Calculated properties

ZrHfC2 (P4/mmm), on the lattice of ZrTaC2 | LDA | density of states within about 0.2 eV of the Fermi level: 0.138 states/eV per atom
tetragonal AgOsF₆ (No. 132) | r2SCAN | density: 6.00 g/cm³ | energy above competing phases: -82 meV/atom | cohesive energy: 3.89 eV/atom
tetragonal NbIr₂Al (No. 123) | PBEsol | density of states within about 0.2 eV of the Fermi level: 0.462 states/eV per atom | mean Fermi velocity: 6.665 10⁵ m/s | shear modulus (Hill average): 139.2 GPa | Young's modulus (Hill average): 356.1 GPa | elastic constant C11: 478.5 GPa | elastic constant C12: 135.1 GPa
cubic magnesium silicide, uniaxial ε_[110] = -2.25%, ε⊥ = 0 | HSE06 (remark: doubtful: the step to a band edge, which was taken from another method's bands, may not hold here) | theoretical smallest direct gap: 2.590 eV; vs observed: unstrained Mg2Si (Fm-3m): smallest direct gap 2.17 eV (roughly, at 77 K, by reflectivity)
tetragonal MgTiCu₂ (No. 129) | r2SCAN | theoretical band gap: 0.0 eV
Sr2ScP2Cl (P-3m1), no spin | r2SCAN | density: 3.45 g/cm³ | cohesive energy: 4.39 eV/atom
Heusler Fe₂VAl | r2SCAN | density: 6.96 g/cm³ | cohesive energy: 4.66 eV/atom
rhombohedral NaB₂AsO₆ (No. 148), pH: 7 | a Pourbaix diagram (r²SCAN, with tabulated energies of ions and oxides) | driving force to decompose in water at pH 7 and 1.23 V: 0.20 eV per atom | share of its atoms other than O and H that dissolve or leave as gas at pH 7 and 1.23 V: 100 % | volume of the solids with oxygen that it turns into at pH 7 and 1.23 V, over its own: 0.0
trigonal Pt₂Ni (No. 164), (0001) face, d_slab = 6.5 Å | PBE | density of states within about 0.2 eV of the Fermi level: 1.338 states/eV per atom | spin polarisation near the Fermi level: -69.33 % | largest spin moment on one atom: 1.000 μB
Li3AgS2 (Ibam), gap: HSE06, wavelength: 589, thickness: 500 | r²SCAN+rVV10 with independent particles and HSE06's gap, where absorption reaches 1 per μm | photon energy at which absorption reaches 1 per μm: 3.73 eV
triclinic KNb₂Cl₁₁ (No. 2) | r²SCAN+rVV10 | volume: 26 Å³/atom
trigonal ordered InP₀.₅As₀.₅ (No. 156) | GFN1-xTB (tight binding) | volume: 27 Å³/atom
rosiaite (lead metaantimonate), (0001) in-plane biaxial strain of -1% | PBEsol | lowest optical phonon at the zone centre (negative if imaginary): 78.46 cm⁻¹ | mean lattice thermal conductivity at 300 K: 5.477 W/(m K) | lattice thermal conductivity across the c axis at 300 K: 6.906 W/(m K) | lattice thermal conductivity along the c axis at 300 K: 2.619 W/(m K) | mean lattice thermal conductivity at 300 K with a single isotope of each element: 5.502 W/(m K)
monoclinic Ba₃CaMoO₇ (No. 11), gap: G0W0, wavelength: 589, thickness: 500 | r²SCAN with independent particles and G0W0's gap, at long wavelengths | long-wave refractive index by independent particles: 2.05 | long-wave birefringence by independent particles: 0.024
zinc-blende CdTe (F-43m), +0.8% uniaxial strain along [110] | PBEsol on HSE06 bands + SOC | electron mobility at 300 K (mean over directions): 1302 cm²/(V s) | electron mobility at 300 K (along the stress): 1308 cm²/(V s) | electron mobility at 300 K (across the stress, on average): 1299 cm²/(V s) | hole mobility at 300 K (mean over directions): 105.9 cm²/(V s) | hole mobility at 300 K (along the stress): 86.91 cm²/(V s) | hole mobility at 300 K (across the stress, on average): 115.3 cm²/(V s); vs observed: unstrained CdTe (zinc blende, F-43m): electron mobility 1000 cm²/(V s) (approximate); unstrained CdTe (zincblende, F-43m): hole mobility 104 cm²/(V s)
antifluorite lithium selenide | r²SCAN+D4 | volume: 18 Å³/atom; vs observed: volume 18.05 Å³/atom (diffraction)
tetragonal TlBi₂O₄Cl (No. 123) | HSE06 | net magnetic moment: 0.0 μB/atom
TiIrSn (F-43m) | r2SCAN | density: 10.14 g/cm³ | energy above competing phases: 59 meV/atom | cohesive energy: 5.69 eV/atom | states at Fermi level: 0.86 per eV per atom
rhombohedral Li₂AgB₂ (No. 166) | r2SCAN | density: 4.04 g/cm³ | cohesive energy: 3.85 eV/atom | states at Fermi level: 0.177 per eV per atom
hexagonal Zr₂TiO₃ (No. 189) | HSE06 | theoretical band gap: 0.0 eV
tetragonal diplatinum silicide, uniaxial strain ε = +2.25% along [100] | PBE | theoretical band gap: 0.0 eV
CsTlTiF6 (P3m1) | revTPSS (remark: doubtful) | mean electron effective mass: 7.37 m_e
Ba2GeS (Pnma) | r²SCAN+rVV10 | net magnetic moment: 0.0 μB/atom
hexagonal calcium oxide (No. 194) | r2SCAN | formation energy: -3.2 eV/atom; vs observed: CaO (cubic, Fm-3m): formation enthalpy -634.9 kJ/mol (298 K)
rhombohedral Nb₃W₃Al₂ (No. 155) | PBEsol | bulk modulus: 215 GPa
tetragonal lithium tetrafluoroaurate (No. 84) | r2SCAN | electronic permittivity by r2SCAN: 2.31
rhombohedral indium monoselenide (No. 160), 2D sheet, 1L nanosheet | LDA | cleavage energy: 0.2 J/m2
monoclinic K₂BeO₂ (No. 14), point defect N_O | r²SCAN+rVV10, against HSE06's band edges | defect's donor level, below the conduction-band bottom: 4.44 eV | dopant's acceptor level above the valence-band top: 2.20 eV | defect's deepest level, from the nearer band edge: 2.20 eV
SrBeSi (P-6m2) | r2SCAN | volume: 22 Å³/atom
monoclinic SbC₂F₃ (No. 6) | r²SCAN+rVV10 | net magnetic moment: 0.0 μB/atom
rhombohedral BaTiO3 (R3m), +1.5% biaxial strain in the (0001) plane | PBEsol (remark: without LO-TO splitting) | highest zone-center phonon frequency: 514 cm-1; vs observed: unstrained BaTiO3 (R3m): highest zone-centre phonon 522 cm⁻¹ (single crystal, Raman scattering)
orthorhombic rubidium calcium chloride (No. 63) | r2SCAN | formation energy: -2.6 eV/atom